Q: What does r2SCAN give for Y6PtCu2 (space group Immm)?
A: The Im ε_inter at ħω = 0.5 eV is 62, the Im ε_inter at ħω = 0.75 eV is 42, the Im ε_inter at ħω = 1 eV is 31, the Im ε_inter at ħω = 1.25 eV is 28, the Im ε_inter at ħω = 1.5 eV is 27 and the Im ε_inter at ħω = 2 eV is 20.

Q: What does r2SCAN+rVV10 give for ordered InI0.75Br0.25 (space group #13)?
A: The theoretical band gap is 1.29 eV.

Task: estimate the r2SCAN+rVV10 result for Fr3OAt (space group #194).
Answer: ΔE_hull 0.0 meV per atom, density ρ 6.99 g/cc and E_form (SOC) -1.338 eV atom⁻¹

Q: What does PBEsol give for Hf3ZnO(110) (space group #63) (6.4 Å thick film)?
A: The near-Fermi-level density of states (DOS, window half-width ≈ 0.2 eV) is 0.996 states/eV per atom.

Task: estimate the r2SCAN result for La2Pt4AgSb3 (space group P-4m2).
Answer: electric field gradient (EFG) Vzz at silver nuclei 6.10 ×10²¹ V/m² and EFG asymmetry (Ag) 0.00

Q: What does HSE06 give for a random substitutional alloy of Zr0.35Mo0.65Se2 (space group #160)?
A: The theoretical band gap is 0.42 eV.

Q: What does r2SCAN+rVV10 give for C2H8FN4O4P (space group #9)?
A: The E_form is -0.98 eV atom⁻¹.

Task: estimate the r2SCAN result for TiMnAl2 (space group P4/mmm).
Answer: E_form -0.39 eV atom⁻¹

Q: What does r2SCAN give for MgZrTi2 (space group #99)?
A: The bare plasma frequency ωpl is 2.65 eV, the rms Fermi velocity ⟨v_F²⟩^(1/2) is 2.69 ×10⁵ m/s, the resistivity–mean free path product (ρλ) is 21.8 ×10⁻¹⁶ Ω m², the lowest plasma frequency ωp is 2.44 eV, the largest principal plasma frequency is 2.76 eV and the resistivity scaling figure of merit ρλ for the best axis is 19.7 ×10⁻¹⁶ Ω m².

Task: estimate the DD-r2SCANH result for Ba2SnPbO6 (space group #12) (ε = +2% along [100], all other strain components zero).
Answer: theoretical direct band gap 1.682 eV

Q: What does HSE06 give for a complex of a Mn dopant on a Ga site and H at an interstitial site in gallium nitride?
A: The binding energy of the complex (energy released on pairing) for Fermi energy at the valence band edge is -0.49 eV, the binding energy of the complex (energy released on pairing) for Fermi energy at mid-gap is 1.10 eV, the binding energy of the complex (energy released on pairing) for Fermi energy at the conduction band edge is 0.37 eV and the binding energy of the complex (energy released on pairing) for neutral pair from neutral constituents is 2.70 eV.

Task: estimate the r2SCAN+rVV10 result for Na2Sn2Se3(110) (space group #15).
Answer: surface formation energy 0.32 J m-2

Q: What does r2SCAN+rVV10 give for Fm-3m Ac(100) on P-42m AgIn5Se8(001)?
A: The closest atomic contact across the interface is 2.95 Å and the interface dipole potential is -2.79 eV.

Q: What does r2SCAN+rVV10 give for Ba3AuAs (space group C2/m)?
A: The average net Bader charge per Ba atom is 1.16 e, the average net Bader charge per Au atom is -1.59 e and the average net Bader charge per As atom is -1.88 e.

Q: What does r2SCAN+rVV10 give for the 121Sb Mössbauer effect in C8H16Cl3N4S2Sb (space group #2)?
A: The Sb isomer shift δ (vs. InSb) is -7.03 mm/s, the quadrupolar coupling constant at the Sb nucleus is 8.66 mm/s, the electric field gradient (EFG) Vzz at antimony nuclei is -19.8 ×10²¹ V/m² and the EFG asymmetry (Sb) is 0.58.

Q: What does r2SCAN give for PdIn2(100) (space group #140) (13.1 Å thick film)?
A: The surface formation energy is 0.88 J m-2.

Task: estimate the r2SCAN+rVV10 result for amorphous Hf40Si34Al26 oxide (remark: a learned potential made the glass).
Answer: harmonic lattice specific heat CV at 100 K 0.155 kJ/(kg K), harmonic lattice specific heat CV at 150 K 0.239 kJ/(kg K), harmonic lattice specific heat CV at 200 K 0.308 kJ/(kg K), harmonic lattice specific heat CV at 250 K 0.364 kJ/(kg K), harmonic lattice specific heat CV at 300 K 0.408 kJ/(kg K) and harmonic lattice specific heat CV at 400 K 0.470 kJ/(kg K)

Task: estimate the DSH result for rhombohedral bismuth ferrite (biaxially strained by -1% in the (10-10) plane).
Answer: total magnetic moment per atom 0.00 μ_B/atom
Measurements on BiFeO3 (perovskite) find a saturation moment per atom of 0.01 μB (in a saturating field, 5 K, weak ferromagnetism of canted antiferromagnet, epitaxial film, SQUID magnetometry).

Task: estimate the r2SCAN result for silver indium tungstate (space group #15).
Answer: RMS atomic displacement (Ag, a axis, 298 K) 0.093 Å, r.m.s. amplitude of vibration of silver parallel to the b axis at 298 K 0.115 Å, square root of the c-axis mean-square displacement (MSD) of Ag at 298 K 0.097 Å, RMS atomic displacement (In, a axis, 298 K) 0.070 Å, r.m.s. amplitude of vibration of indium parallel to the b axis at 298 K 0.087 Å and square root of the c-axis mean-square displacement (MSD) of In at 298 K 0.076 Å

Q: What does r2SCAN give for Be2GeSiP4 (space group #82)?
A: The mean phonon frequency ⟨ω⟩ for Be atoms is 511 cm⁻¹, the mean phonon frequency ⟨ω⟩ for Ge atoms is 207 cm⁻¹, the mean phonon frequency ⟨ω⟩ for Si atoms is 367 cm⁻¹ and the mean phonon frequency ⟨ω⟩ for P atoms is 321 cm⁻¹.

Q: What does MACE-MPA-0 (machine-learned potential) give for WZ indium phosphide (+1.5% axial strain in the [1-100] direction)?
A: The average volume per atom is 26.8 Å³ per atom.
In experiments on unstrained InP (F-43m), the volume is 25.27 Å³/atom (diffraction).

Task: estimate the r2SCAN+rVV10 result for PbSnS3 (space group Pnma) (at 300 K).
Answer: median group velocity of heat-carrying phonons along the direction of highest thermal conductivity 1.4 km s⁻¹ and κ-weighted median phonon lifetime for transport along the most conductive direction 9.2 ps

Q: What does r2SCAN shifted to the HSE06 gap give for half-Heusler ErPdSb?
A: The α_dir(589 nm) is 30 per μm and the maximum theoretical PV efficiency for a 0.5-micrometer-thick absorber (direct absorption only) is 5.4 %.

Task: estimate the r2SCAN+SOC result for Ta4Fe3 (space group P6/mmm).
Answer: MAE density -2.11 MJ/m³, magnetocrystalline anisotropy energy -0.46 meV per magnetic atom and spin magnetisation 0.54 T